zinc-blende Si₀.₅Ge₀.₅, Bi_Si, 12.5% Bi / DFT (PBEsol) / cell parameter a: 5.656 angstrom / mean dopant–neighbour distance over the 4 closest atoms: 2.680 angstrom / lattice volume change on a per-atom basis: 5.476 %
C₂SiW (space group P3m1), +2.25% biaxial strain in the (0001) plane / DFT (PBEsol) / cell parameter a: 3.159 angstrom / unit cell dimension c: 5.524 angstrom / density: 8.207 g/cc / mean NN distance: 1.951 angstrom / smallest first-neighbour distance of carbon: 1.911 angstrom / maximum distance from C to its first-shell neighbors: 2.095 angstrom
I₄PbSn, two-dimensional structure / DFT (PBE) / cell parameter a: 4.619 angstrom / lattice parameter b: 8.001 angstrom / mean NN distance: 3.233 angstrom / out-of-plane distance between the outermost atoms: 3.729 angstrom
tr3-CaSi₂ / DFT (PBEsol) / cell parameter a: 3.810 angstrom / unit cell dimension c: 15.67 angstrom / density: 2.435 g/cc / mean NN distance: 2.622 angstrom / smallest first-neighbour distance of silicon: 2.404 angstrom / maximum distance from Si to its first-shell neighbors: 2.404 angstrom; vs expt.: a = 3.825, c = 15.882 Å (3-layer polytype, powder X-ray diffraction); CaSi2 (C12, R-3m): density 2.5 g/cm³
defect chalcopyrite CdGa2S4 (space group I-4), at 3 GPa / DFT (PBEsol) / cell parameter a: 5.389 angstrom / unit cell dimension c: 10.02 angstrom / density: 4.339 g/cc / mean NN distance: 2.296 angstrom / smallest first-neighbour distance of gallium: 2.263 angstrom / maximum distance from Ga to its first-shell neighbors: 2.271 angstrom; vs expt.: CdGa2S4 (defect chalcopyrite, I-4) at ambient pressure: density 4.03 g/cm³; CdGa2S4 (thiogallate, I-4) at ambient pressure: a = 5.577, c = 10.08 Å
ordered W₀.₅Mo₀.₅Te₂ (space group P6̄m2), Cr_Mo, 1 in 4 / rev-vdW-DF2 / cell parameter a: 3.529 angstrom / unit cell dimension c: 14.05 angstrom / mean dopant–neighbour distance over the 6 closest atoms: 2.660 angstrom / lattice volume change on a per-atom basis: -0.683 %
Hf2Se3Te (space group P3m1), Cl substituting for Se (site 1 of 3), 1 in 12 / PBE+D3(BJ) / cell parameter a: 3.655 angstrom / unit cell dimension c: 13.08 angstrom / mean dopant–neighbour distance over the 3 closest atoms: 2.713 angstrom / lattice volume change on a per-atom basis: -0.480 %
CoO₈Sr₄Ta (space group Cmmm) / PBE+U / cell parameter a: 5.509 angstrom / lattice parameter b: 12.77 angstrom / unit cell dimension c: 5.492 angstrom
ordered Ge₀.₂₅Si₀.₇₅ (space group P4̄m2) / DFT (PBEsol) / cell parameter a: 3.880 angstrom / unit cell dimension c: 5.485 angstrom / density: 3.155 g/cc / mean NN distance: 2.368 angstrom
As₂Ga₂InP (space group I4̄m2) / DFT (r2SCAN) / cell parameter a: 4.045 angstrom / unit cell dimension c: 17.34 angstrom / density: 5.090 g/cc / mean NN distance: 2.457 angstrom
alpha-Hf / DFT (PBEsol) / cell parameter a: 3.160 angstrom / unit cell dimension c: 5.001 angstrom / density: 13.71 g/cc / mean NN distance: 3.095 angstrom; vs expt.: a = 3.197, c = 5.057 Å (alpha, close-packed hexagonal), density 13.2 g/cm³ (293 K)
spinel CdIn₂S₄ / DFT (PBEsol) / cell parameter a: 10.86 angstrom / density: 4.883 g/cc / mean NN distance: 2.552 angstrom; vs expt.: a = 10.854 Å (powder X-ray diffraction), density 4.93 g/cm³ (spinel)
CoNiRuSi₆ (space group Imm2) / DFT (PBEsol) / cell parameter a: 3.786 angstrom / lattice parameter b: 5.557 angstrom / unit cell dimension c: 11.50 angstrom / density: 5.315 g/cc / mean NN distance: 2.324 angstrom / smallest first-neighbour distance of nickel: 2.331 angstrom
InNb₃ (space group Pm3̄n) / DFT (r2SCAN) / cell parameter a: 5.309 angstrom / density: 8.732 g/cc / mean NN distance: 2.733 angstrom; vs expt.: a = 5.3 Å (A15)
wurtzite CSi, -1.6% biaxial strain in the (11-20) plane / DFT (PBEsol) / cell parameter a: 3.043 angstrom / unit cell dimension c: 4.966 angstrom / density: 3.307 g/cc / mean NN distance: 1.862 angstrom / smallest first-neighbour distance of silicon: 1.862 angstrom / maximum distance from Si to its first-shell neighbors: 1.873 angstrom; vs expt.: unstrained CSi (2H (wurtzite), P63mc): a = 3.08, c = 5.05 Å; unstrained CSi (2H wurtzite, P63mc): density 3.2 g/cm³ (single crystal, X-ray density, X-ray diffraction)
AlGaIn₂O₆ (space group P6̄m2) / DFT (PBEsol) / cell parameter a: 3.293 angstrom / unit cell dimension c: 11.98 angstrom
A15 RhV₃ / DFT (PBEsol) / cell parameter a: 4.719 angstrom / density: 8.080 g/cc / mean NN distance: 2.429 angstrom; vs expt.: a = 4.767 Å (A15, quenched from 1200 C, X-ray diffraction)